In the gas phase, uranium has a first ionization potential of 598 kJ/mol as a free atom.

What is the first ionization potential of neptunium? It is 605 kJ/mol.

The first ionization potential of plutonium is 581 kJ/mol.

What is the first ionization potential of americium? It is 576 kJ/mol.

For Cm, the first ionization potential is 578 kJ/mol.

The first ionization potential of Bk is 598 kJ/mol.

The element Cf has a first ionization potential of 606 kJ/mol.

Tables give the first ionization potential of Es as 614 kJ/mol.

No's first ionization potential is 639 kJ/mol.

The first ionization potential of Lr is 479 kJ/mol.